Computed values

With r2SCAN, we obtain for YCo3 (R-3m) a DOS near E<sub>F</sub> (about ±0.4 eV) of 1.034 states/eV per atom, a spin polarisation near the Fermi level of -65.92 % and a largest local spin magnetic moment μ<sub>spin</sub> of 1.690 Bohr magnetons. Experiment gives it an ordered moment of 0.55 μB (single crystal, for Co, polarised neutron diffraction).
Calculations on a neutral Ta-on-Si antisite (Ta<sub>Si</sub>) (site 3 of 4) in TaSi<sub>2</sub>C<sub>3</sub> (Cm, #8) (36-atom cell) with r2SCAN yield a DOS near E<sub>F</sub> (about ±0.4 eV) of 0.219 states/eV per atom.
Calculations on Ir<sub>3</sub>Rh<sub>2</sub> intermetallic (I4/mmm, #139) with optB88-vdW yield a DOS near E<sub>F</sub> (about ±0.4 eV) of 1.121 states/eV per atom.
Calculations on MnPd8 (I4/mmm) (spins alternating (001) planes) with r2SCAN yield a DOS near E<sub>F</sub> (about ±0.4 eV) of 1.133 states/eV per atom and a largest local spin magnetic moment μ<sub>spin</sub> of 4.284 Bohr magnetons.
With PBEsol, we obtain for AuSbTe (C2/m, #12) a DOS near E<sub>F</sub> (about ±0.4 eV) of 0.353 states/eV per atom.
With GAM, we obtain for hafnium nickel silicide (Hf<sub>3</sub>Ni<sub>4</sub>Si<sub>2</sub>) (P31m, #157) a DOS near E<sub>F</sub> (about ±0.4 eV) of 0.711 states/eV per atom.
Calculations on PtPd4Bi (C2/m) with r²SCAN+SOC yield a DOS near E<sub>F</sub> (about ±0.4 eV) of 0.720 states/eV per atom.
Calculations on Ru2CoCu2Al5 (P4mm) with r²SCAN+rVV10 yield a DOS near E<sub>F</sub> (about ±0.4 eV) of 0.382 states/eV per atom, a spin polarisation near the Fermi level of 1.01 % and a largest local spin magnetic moment μ<sub>spin</sub> of 0.661 Bohr magnetons.
Calculations on barium gallium silicide (Ba<sub>2</sub>Ga<sub>3</sub>Si) (P-6m2, #187) with optB88-vdW yield a DOS near E<sub>F</sub> (about ±0.4 eV) of 0.568 states/eV per atom.
With r²SCAN+SOC, we obtain for Ta2V2C3 (P-1) a DOS near E<sub>F</sub> (about ±0.4 eV) of 0.471 states/eV per atom.
Calculations on ordered Sn<sub>1.5</sub>Ge<sub>1.5</sub>Pb (R3m, #160) with HSE06 yield a DOS near E<sub>F</sub> (about ±0.4 eV) of 0.091 states/eV per atom.
Calculations on PbY<sub>13</sub>As<sub>7</sub>Sb<sub>7</sub> (R3, #146) with r²SCAN+SOC yield a DOS near E<sub>F</sub> (about ±0.4 eV) of 0.195 states/eV per atom.
With r2SCAN, we obtain for uranium arsenide (U<sub>3</sub>As<sub>4</sub>) (I-43d, #220) a DOS near E<sub>F</sub> (about ±0.4 eV) of 0.970 states/eV per atom, a spin polarisation near the Fermi level of 84.56 % and a largest local spin magnetic moment μ<sub>spin</sub> of 2.127 Bohr magnetons. Measurements on U3As4 (I-43d) find an ordered moment of 1.85 μB (single crystal, for U, 4 K, magnetisation along the [111] easy axis).
Calculations on Pt4Ni3 (R3) (no spin) with BLYP yield a DOS near E<sub>F</sub> (about ±0.4 eV) of 1.889 states/eV per atom.
Calculations on lanthanum yttrium phosphide (LaYP<sub>2</sub>) (P4/mmm, #123) with MS2 yield a DOS near E<sub>F</sub> (about ±0.4 eV) of 0.119 states/eV per atom.
With TM, we obtain for AlTa<sub>2</sub>C MAX phase (P6<sub>3</sub>/mmc, #194) a DOS near E<sub>F</sub> (about ±0.4 eV) of 0.317 states/eV per atom.